Compound & Space group & Case & Method & Remark & Result & measured \\
\hline
IrCuZn6 & Pmm2 & - & optPBE-vdW & - & N(E) within ~0.2 eV of EF 0.319 states/eV per atom & - \\
Ni1 Pd5 & Cmmm & - & v2-sregTM & - & N(E) within ~0.2 eV of EF 1.425 states/eV per atom; spin polarization near EF -51.20 %; largest on-site spin moment 1.026 μB & - \\
Pd3 Sc2 Y1 & P4/mmm & - & r2SCAN & - & N(E) within ~0.2 eV of EF 0.592 states/eV per atom; intraband plasma frequency ωp (isotropic average) 6.001 eV; Drude plasma frequency for light polarized in the basal plane 6.110 eV; c-axis unscreened plasma energy 5.777 eV; direction-averaged ρλ 9.246 10⁻¹⁶ Ω m²; ρλ figure of merit for basal-plane transport 9.149 10⁻¹⁶ Ω m² & - \\
Al1 Fe1 Os1 Ti1 & F-43m & +2.4% biaxial strain in the (001) plane & WC & - & N(E) within ~0.2 eV of EF 0.766 states/eV per atom; average vF 2.588 10⁵ m/s; spin polarization near EF -70.61 %; largest on-site spin moment 1.018 μB & - \\
At2 Ge1 Sc2 & R-3m & - & TM & - & N(E) within ~0.2 eV of EF 0.148 states/eV per atom & - \\
(100)-oriented Co2 Pt1 surface & C2/m & 15.4 Å film & HSEsol & - & N(E) within ~0.2 eV of EF 0.254 states/eV per atom; spin polarization near EF -18.10 %; largest on-site spin moment 2.324 μB & - \\
(001)-oriented Fe2 Ni3 Pt2 surface & I4/mmm & 12.4 Å film & BLYP+SOC & - & N(E) within ~0.2 eV of EF 1.258 states/eV per atom; largest on-site spin moment 2.865 μB; largest orbital moment magnitude on any atom 0.074 μB & - \\
HfTiMnRh & P4mm & - & r2SCAN+rVV10 & - & N(E) within ~0.2 eV of EF 0.224 states/eV per atom; average vF 3.938 10⁵ m/s & - \\
Ag3 Li1 & Pm-3m & - & rSCAN & doubtful & N(E) within ~0.2 eV of EF 0.324 states/eV per atom; average vF 10.07 10⁵ m/s & - \\
Mn3Ge & P63/mmc & - & vdW-DF2 & - & N(E) within ~0.2 eV of EF 1.120 states/eV per atom; spin polarization near EF 27.40 %; largest on-site spin moment 1.602 μB & ordered moment 2.2 μB (hexagonal, breathing kagome, for Mn, 10 K, polarized neutron diffraction) \\
AgCu2 & Cmcm & +4.5% shear strain between [100] and [010] & v2-sregTM & - & N(E) within ~0.2 eV of EF 0.304 states/eV per atom & - \\
In2 Mg1 S3 & P-3m1 & - & PBEsol+SOC & - & N(E) within ~0.2 eV of EF 0.373 states/eV per atom & - \\
IrPd2 & I4/mmm & at 8 GPa & vdW-DF & - & N(E) within ~0.2 eV of EF 1.726 states/eV per atom; average vF 3.281 10⁵ m/s & - \\
Sc3AlO & P63/mmc & - & rev-vdW-DF2 & - & N(E) within ~0.2 eV of EF 1.062 states/eV per atom & - \\
Ca1 Fe1 O6 Pb1 Sr1 & F-43m & - & PBEsol & - & N(E) within ~0.2 eV of EF 0.411 states/eV per atom; spin polarization near EF -78.90 %; largest on-site spin moment 2.654 μB & - \\
Ga2 Ir1 Ru1 Y1 & I-4m2 & - & PBEsol & - & N(E) within ~0.2 eV of EF 0.480 states/eV per atom; GH 32.10 GPa; E_VRH 89.45 GPa; C11 182.0 GPa; C12 103.5 GPa; C13 126.6 GPa & - \\